As$_4$Cd$_4$CsK$_2$Rb (C2/m) by HSE => computed band gap 0.4 eV
AsLa$_2$Pd$_6$ (C2/m) by r²SCAN => permittivity at 633 nm (ε1) 1.9, permittivity at 633 nm (ε2) 16
Cu$_2$O$_8$Ru$_3$ (C2/m), (100)-oriented surface, top layer Cu, then 3 O by r²SCAN => tensile surface stress averaged over directions -1.3 N/m
BaCa$_2$Sb$_2$ (P-3m1) by r2SCAN+rVV10 => distance to the next valence band 0.14 eV
HgSe$_3$Zn$_2$ (Cc), fluorine replacing selenium (FSe), site 4a at 0.14 0.09 0.4, in the growth that favours it most by r2SCAN+rVV10 with HSE06 band edges => formation energy with Fermi level in mid gap 0.95 eV
F$_6$LaSc (Fm-3m), (110)-oriented surface, top layer 2 F, then LaScF$_2$ by r²SCAN => filled surface states above valence top 2.69 eV, empty surface states below conduction bottom 0.72 eV, tensile surface stress averaged over directions 0.1 N/m
TiIrGe (P-62c), Pb substituting for Ge, 1 in 12 by SCAN+rVV10 (remark: doubtful: the average over energy may be far from the value at the Fermi level itself, and can even change the other way) => density of states within about 0.4 eV of the Fermi level 0.356 states/eV per atom
PtCrSbO6 (P42nm) by r2SCAN+U (remark: without LO-TO splitting) => top optical phonon 790 cm⁻¹
Ho$_3$O$_7$Re (C222$_1$) by r²SCAN => bulk over shear modulus 1.94, longitudinal sound speed 5.45 km/s, transverse sound speed 3.01 km/s, mean sound speed 3.36 km/s, Debye temperature 426 K, minimum lattice thermal conductivity 1.2 W/(m K)
Zr-W amorphous alloy (27 at.% W, balance Zr) by r²SCAN (remark: a learned potential made the glass) => harmonic heat capacity (100 K) 0.159 J/(g K), harmonic heat capacity (150 K) 0.186 J/(g K), harmonic heat capacity (200 K) 0.198 J/(g K), harmonic heat capacity (250 K) 0.204 J/(g K), harmonic heat capacity (300 K) 0.207 J/(g K), harmonic heat capacity (400 K) 0.210 J/(g K)
alpha-Al by LAK => volume 16 Å³ per atom [observed: volume = 16.60 Å³/atom (diffraction)]
InSb/InGaSb (In fraction 0.875) grown on InSb(001) by HSE06 + spin-orbit coupling (remark: a layer has next to no gap) => electron barrier from the first layer into the second -0.064 eV, hole barrier from the first layer into the second -0.037 eV, computed first layer's gap 0.077 eV, computed second layer's gap -0.024 eV
Al$_2$Cu$_2$Se$_3$Te (C2), positive charge carriers (holes) by r2SCAN + spin-orbit coupling => Seebeck coefficient at 300 K (doping 1e+18 per cm³) 476 μV/K, Seebeck coefficient at 300 K (doping 1e+19 per cm³) 287 μV/K, Seebeck coefficient at 300 K (doping 1e+20 per cm³) 148 μV/K, Seebeck coefficient at 300 K (doping 1e+21 per cm³) 79 μV/K
GeP$_4$TiZn$_2$ (I-4) by PBEsol+DMFT => largest lasting moment of a d shell in the paramagnet 0.000 μB, largest instantaneous moment of a d shell 1.482 μB
rock-salt CaS (Fm-3m), sodium replacing calcium (NaCa) by r2SCAN with HSE06 band edges (remark: further charges may be stable) => transition level above valence band (0/-1) 0.38 eV, transition level below conduction band (0/-1) 3.04 eV
AuScSrTe$_3$ (P2$_1$/m), positive charge carriers (holes) by r2SCAN + spin-orbit coupling (remark: The undoped crystal's own electrons and holes change the coefficient by 10 μV/K or more up to 10¹⁹ per cm³ at 600 K and up to 10¹⁹ at 900 K, and the second set's often at heavier doping and lower temperature too. Those values hang on the gap, and on giving electrons and holes the same relaxation time. r2SCAN usually makes a gap too narrow. HSE06 gives these bands a gap of 0.57 eV) => Seebeck coefficient at 300 K (doping 1e+18 per cm³) 360 μV/K, Seebeck coefficient at 300 K (doping 1e+19 per cm³) 184 μV/K, Seebeck coefficient at 300 K (doping 1e+20 per cm³) 63 μV/K, Seebeck coefficient at 300 K (doping 1e+21 per cm³) 19 μV/K